Formula  Symmetry  Case  Theory  Remark  Result  experiment
CuSnO2  P4mm  sheet, 3 layers  PBE+D3(BJ)  -  cleavage energy 0.39 J/m^2  -
Cd1 Ge1 La1  P6₃mc  -  PET-OMAD-S (machine-learned potential)  -  ΔE_f -0.55 eV per atom  -
ZnSnSbAs  I212121  1 + 1 superlattice  r2SCAN  -  ΔE_f -0.16 eV per atom  -
Sc7 V1  P-6m2  -  PET-OMat-S (machine-learned potential)  -  B_0 55 GPa  -
ScAuGe  P-6m2  -  r2SCAN  -  volume per atom 18.6 Å^3/atom  ScAuGe (P63mc): volume 18.34 Å³/atom (diffraction)
GeS  -  sheet, -0.5% biaxial strain in its plane  PBE  -  lowest Γ-point phonon frequency excluding acoustic modes (imaginary reported as negative) 85.61 cm⁻¹  -
ScS  P63/mmc  -  PBEsol  -  B_0 109 GPa  -
LiAlCl4  Pc  -  r2SCAN+rVV10  -  volume per atom 24.8 Å^3/atom  LiAlCl4 (P21/c): volume 24.63 Å³/atom (diffraction)
Ir3 Lu5  P6₃/mcm  -  r2SCAN+rVV10, from the Fermi surface  -  average Drude plasma frequency 2.45 eV  -
Ge1 Si1 Ti1(001) surface  C2/c  10.8-Å-thick slab  r2SCAN  -  average DOS within approximately ±0.2 eV of the Fermi level 0.578 states/eV per atom  -
C1 Ga1 Hf3  Pm-3m  -  PBE  -  magnetic moment per atom 0.00 μ_B/atom  -
magnesium metagermanate  R-3c  -  r2SCAN  doubtful: it includes the strain energy of another functional's geometry  ΔE_f -2.12 eV per atom  MgGeO3 (phase not stated): formation enthalpy -1208.3 kJ/mol (298 K)
Pt1 V2  I4/mmm  -  r2SCAN  -  crystallographic density D_x 11.66 g/cc; formation energy with respect to competing phases 170 meV/atom; E_coh 5.39 eV per atom; electronic density of states at the Fermi level N(E_F) 1.01 per eV per atom  -
spinel CdAl2S4  Fd-3m  -  PBEsol  -  crystallographic density D_x 3.631 g/cc; nearest-neighbor distance averaged over all atoms 2.433 Å; unit cell dimension a 10.25 Å; average nearest-neighbor distance at the 4-coordinate Cd site 2.472 Å  density 3.65 g/cm³ (spinel, high-pressure phase, made at 4.5 GPa and 400 C, X-ray density), a = 10.24 Å (spinel, metastable high-pressure phase)
rock-salt NaF  Fm-3m  -0.5% biaxial strain in the (001) plane  GW (G0W0 from PBE)  -  calculated minimum direct energy gap 10.62 eV  unstrained NaF (Fm-3m): optical gap 10.6 eV (lowest absorption peak)
Heusler TiPd₂Sn  -  -  PBEsol  -  calculated band-gap energy 0.00 eV  -
Ga2 S1 Se1  P3m1  two-dimensional structure, 1L  PBE+D3(BJ)  -  cleavage energy 0.30 J/m^2  -
N2 Ta1 V1  P-6m2  -  PBEsol  -  average DOS within approximately ±0.2 eV of the Fermi level 0.092 states/eV per atom; isotropic shear modulus μ (Hill approximation) 253.8 GPa; Hill-averaged Young's modulus 613.6 GPa; stiffness matrix element C11 644.8 GPa; stiffness matrix element C12 200.8 GPa; stiffness matrix element C13 150.5 GPa  -
Br1 Cl3 Li2  R-3m  -  r2SCAN  -  ΔE_f -1.38 eV per atom  -
Ag1 Au1 Ga2 Te4  I-4  temperature: 300  Boltzmann equation in r2SCAN  -  r2SCAN BTE lattice thermal conductivity at 300 K, averaged over x, y and z 0.47 W/mK; r2SCAN BTE phonon thermal conductivity κ_ph in the direction of poorest heat conduction at 300 K 0.41 W/mK; lattice thermal conductivity anisotropy ratio κ_max/κ_min at 300 K (BTE, r2SCAN) 1.23  -
Ba1 P2 S4 Si3  P1  -  HSE06  -  calculated minimum direct band gap 2.43 eV  -
Cu1 Sc1 Sn1  F-43m  -  PET-OMAD-S (machine-learned potential)  -  ΔE_f -0.61 eV per atom  -
Al2 Ba3 Ge2  Immm  -  r2SCAN  -  minimum plasma energy over polarizations 0.59 eV; α_sol (flat surface) 59 %; negative of the ratio of the real to the imaginary part of the permittivity at 633 nm 0.00; R(633 nm) 42 %; visible light transmittance of a film 10 nm thick 32 %; polarization-dependent reflectance difference (633 nm) 11 points  -
Cu4 Hf1 S4  I-42m  -  r2SCAN+rVV10  -  ΔE_f -0.69 eV per atom  -
tantalum disulphide  -  two-dimensional structure  PBEsol  -  unit cell dimension a 3.329 Å; nearest-neighbor distance averaged over all atoms 2.460 Å; height difference Δz between the highest and lowest atoms 3.071 Å; mean nearest-neighbour (NN) distance of sulfur for a coordination number of 3 2.460 Å  -
Ruddlesden-Popper Ba2SnO4  I4/mmm  at 1.5 GPa  PBEsol  -  effective mass of electrons 0.39 m₀  -
Cs2 F6 Mn1 Rb1  P4/mnc  -  PBE  -  maximum local moment m_max 3.19 μ_B; saturation magnetisation μ_0M_s 0.23 T; FM stabilisation energy against the most favourable competing order 0.0 meV per magnetic atom  -
antifluorite dilithium oxide  -  +1.5% shear, axes [001] and [110]  HSE06  -  calculated minimum direct energy gap 7.115 eV  -
LaPd2As2  I4/mmm  -  PBEsol  -  average DOS within approximately ±0.2 eV of the Fermi level 0.322 states/eV per atom  -
K2 Pd1 Te2  Immm  -  r2SCAN+rVV10  -  volume per atom 31.9 Å^3/atom  -
Al1 Ni2 Ti1(110) surface  Fm-3m  6.3-Å-thick slab  LDA  -  average DOS within approximately ±0.2 eV of the Fermi level 0.658 states/eV per atom  -
Al3 As2 P1  P3m1  -  HSE06  -  calculated largest spacing between adjacent energy levels near the Fermi level 2.088 eV; calculated gap between the highest occupied and lowest unoccupied levels 2.088 eV  -